DFT results

[PET-MAD-S 1.6 (machine-learned potential)] Fr9Bi2Sb [Immm], -1.5% biaxial strain in the (010) plane (remark: doubtful: it relaxed to a cell whose proportions differ from the given one's by over 8%): volume = 58.5 Å³/atom
[DFT-PBEsol] tetragonal Hf8Pt [I4/mmm, tetragonal]: volume = 20.3 Å³/atom
[r2SCAN+rVV10] K3Y3US8 [R-3m]: volume = 27.3 Å³/atom
[HSEsol+SOC] chalcopyrite ZnGeP2 [I-42d, tetragonal], +0.5% biaxial strain in the (110) plane: volume = 19.7 Å³/atom; vs observed: unstrained ZnGeP2 (I-42d): volume = 20.05 Å³/atom (diffraction)
[MEAM (force field)] trigonal Fe7Al2 [P-3m1, trigonal], at 10 GPa: volume = 11.3 Å³/atom
[r2SCAN+rVV10] rhombohedral TaN2H2 [R3m, rhombohedral]: volume = 8.7 Å³/atom
[DFT-r2SCAN] Zr2N2Te [Immm]: volume = 19.7 Å³/atom
[WC] tetragonal BaCuCrAs2 [I-4m2, tetragonal], spins parallel: volume = 21.2 Å³/atom
[DFT-HSE06] monoclinic BAl3P2Sb2 [Cm, monoclinic]: volume = 21.9 Å³/atom
[Stillinger-Weber (force field)] tetragonal ordered ZnS0.25Se0.25Te0.5 [P-4m2, tetragonal]: volume = 24.9 Å³/atom
[DFT-r2SCAN] cubic Zr6Ru7Al16 [Fm-3m, cubic]: volume = 16.0 Å³/atom
[HSEsol] monoclinic BaCuB2O5 [C2, monoclinic]: volume = 12.8 Å³/atom; vs observed: volume = 13.04 Å³/atom (diffraction)
[DFT-r2SCAN] monoclinic La4Sn5Ge2 [P2/m, monoclinic]: volume = 28.6 Å³/atom
[DFT-r2SCAN] hexagonal Ti5ZnSb3 [P6_3/mcm, hexagonal]: volume = 17.7 Å³/atom
[r2SCAN+rVV10] triclinic C6N3S2F8 [P-1, triclinic]: volume = 12.6 Å³/atom; vs observed: volume = 13.54 Å³/atom (173 K, diffraction)
[SevenNet-l3i5 (machine-learned potential)] trigonal In2Al2NAs3 [P3m1, trigonal]: volume = 22.8 Å³/atom
[DFT-HSE06] rhombohedral Mg2Mn3O8 [R-3m, rhombohedral]: volume = 10.8 Å³/atom
[DFT-r2SCAN] orthorhombic SrLa2Pd4As4 [Pmmm, orthorhombic]: volume = 21.3 Å³/atom
[r2SCAN+rVV10] tetragonal LiTlS [P4/nmm, tetragonal]: volume = 21.4 Å³/atom
[DFT-r2SCAN] orthorhombic Ca3Cu2Zn9 [Immm, orthorhombic]: volume = 17.6 Å³/atom
[DFT-r2SCAN] CoNiCu [P4/nmm]: volume = 10.9 Å³/atom
[DFT-r2SCAN] cubic Cr7Ge [Pm-3, cubic], -2% biaxial strain in the (111) plane: volume = 11.4 Å³/atom
[DFT-r2SCAN] monoclinic Cr2Rh3Pt4 [C2/m, monoclinic]: volume = 14.3 Å³/atom
[GFN1-xTB (tight binding)] InGa2N3 [P3m1], +2.4% biaxial strain in the (0001) plane: volume = 14.7 Å³/atom
[DFT-PBEsol] A15 V3Pd: volume = 13.4 Å³/atom; vs observed: volume = 14.07 Å³/atom (diffraction)
[DFT-r2SCAN] rhombohedral LiSr3TaO6 [R-3c, rhombohedral]: volume = 14.1 Å³/atom
[DFT-r2SCAN] rhombohedral ordered Ga1.5In0.5S3 [R3, rhombohedral]: volume = 19.2 Å³/atom
[PET-OMat-S (machine-learned potential)] tetragonal MoPd3 [I4/mmm, tetragonal]: volume = 15.1 Å³/atom
[rev-vdW-DF2] hexagonal WTi2Se6 [P-6m2, hexagonal]: volume = 21.9 Å³/atom
[r2SCAN+rVV10] triclinic Rb2LiPS4 [P-1, triclinic]: volume = 25.6 Å³/atom
[DFT-r2SCAN] TmIr [Pm-3m], no spin: volume = 18.9 Å³/atom; vs observed: TmIr (Pm-3m): volume = 18.85 Å³/atom (diffraction)
[DFT-r2SCAN] MnPaSeS2 [P21/m]: volume = 22.0 Å³/atom